DFT results

| Crystal | Space group | Case | experimental value | Method | Remark | net magnetic moment μ [μB/atom] |
|---|---|---|---|---|---|---|
| triclinic Cu2MgO8P2 | P1, No. 1 | - | - | r²SCAN+U+rVV10 | - | 0.00 |
| CrVNbN3 | I4mm | - | - | GGA-PBEsol | doubtful | 0.24 |
| monoclinic CuMo2O7 | P2/c, No. 13 | - | - | r2SCAN meta-GGA | - | 0.00 |
| hexagonal Ca6RhSb2 | P-62m, No. 189 | - | - | r²SCAN+rVV10 | - | 0.19 |
| monoclinic CaS8Ti4 | C2/m, No. 12 | - | - | r2SCAN meta-GGA | - | 0.01 |
| cubic Fe2NiSi | F-43m, No. 216 | - | saturation moment per atom = 1.025 μB (inverse Heusler, Hg2CuTi type, SQUID magnetometry) | r2SCAN meta-GGA | - | 1.36 |
| orthorhombic Co6MnMo | Pmm2, No. 25 | - | - | r2SCAN meta-GGA | - | 0.00 |
| cubic CrGa6La2 | Fm-3m, No. 225 | - | - | r2SCAN meta-GGA | - | 0.00 |
| trigonal BiLaMnO6 | P312, No. 149 | - | - | GGA-PBEsol | not the ground state | 0.33 |
| triclinic CoH10N4O8S2 | P-1, No. 2 | - | - | r²SCAN+U+rVV10 | - | 0.00 |
| ZrTaN | P4/nmm | - | - | GGA-PBEsol | - | 0.00 |
| orthorhombic Fe3Mn5 | Cmmm, No. 65 | - | - | PBEsol+SOC | - | 0.00 |
| orthorhombic CoFe4 (001) surface | Fmmm, No. 69 | film 9.9 angstroms in thickness | - | HSE06 hybrid DFT | - | 2.69 |
| hexagonal Sb5TiU3 | P6_3/mcm, No. 193 | - | - | r²SCAN+rVV10 | - | 0.91 |
| tetragonal NdSi4Sr | I-4m2, No. 119 | - | - | r2SCAN meta-GGA | 4f moments left out | 0.00 |
| monoclinic NaNpS3Tl | P2_1/m, No. 11 | - | - | r²SCAN+rVV10 | - | 0.00 |